PBEsol gives Ni2Co3Pd (P-6m2) (-1.5% (11-20) biaxial strain, out-of-plane dimension fixed) a magnetization M of 1.13 μB/atom.
r²SCAN+rVV10 gives Sr2NI (strontium nitride iodide) (R-3m) an elastic modulus c11 of 93.5 GPa, an elastic modulus c12 of 30.7 GPa, an elastic modulus c13 of 25.1 GPa, an elastic modulus c33 of 88.2 GPa, an elastic modulus c44 of 28.3 GPa and an elastic modulus c14 of 6.4 GPa.
r²SCAN+rVV10 predicts that TaO2(110) [P4_2/mnm] covered by Ni3N(10-11) [P6_322] has a work of separation W_sep of 2.28 J/m2, a minimum distance across the interface d_min of 1.90 angstrom and a contact potential difference Φ(Ni3N) − Φ(TaO2) of 0.987 eV.
rVV10 gives rhombohedral tetraaluminium tricarbide (+1.8% shear deformation between [0001] and [11-20]) a strain energy per atom of 1.245 meV/atom and a stress in shear of 1.886 GPa.
r²SCAN+rVV10 predicts that Ba2Cu2ThS5 (C2/m) has a mean atomic volume of 23.6 Å^3/atom. Measurements on it find a volume of 23.49 Å³/atom (100 K, diffraction).
r2SCAN gives SrRh2(P2O7)2 (P-1) (temperature: 300 K) an ω at 50% κ_ph accumulation of 58 cm⁻¹ and an ω at 90% κ_ph accumulation of 236 cm⁻¹.
r²SCAN+rVV10 with HSE06 band edges predicts that F on Se's site in Cd4BeSe5 (I-4) (site 8g at 0.09 0.82 0.78, in the growth that favours it most) has a formation energy at the VBM for charge state +1 of 0.62 eV, a formation energy at the VBM for charge state 0 of 2.33 eV and a formation energy at the VBM for charge state -1 of 3.44 eV.
r2SCAN gives Tm6Ni2Sn (Immm) a nearest-neighbour spacing d(Ni–Ni) of 2.51 angstrom, a minimum thulium–nickel bond distance d_min of 2.65 angstrom and a minimum thulium–tin bond distance d_min of 3.02 angstrom.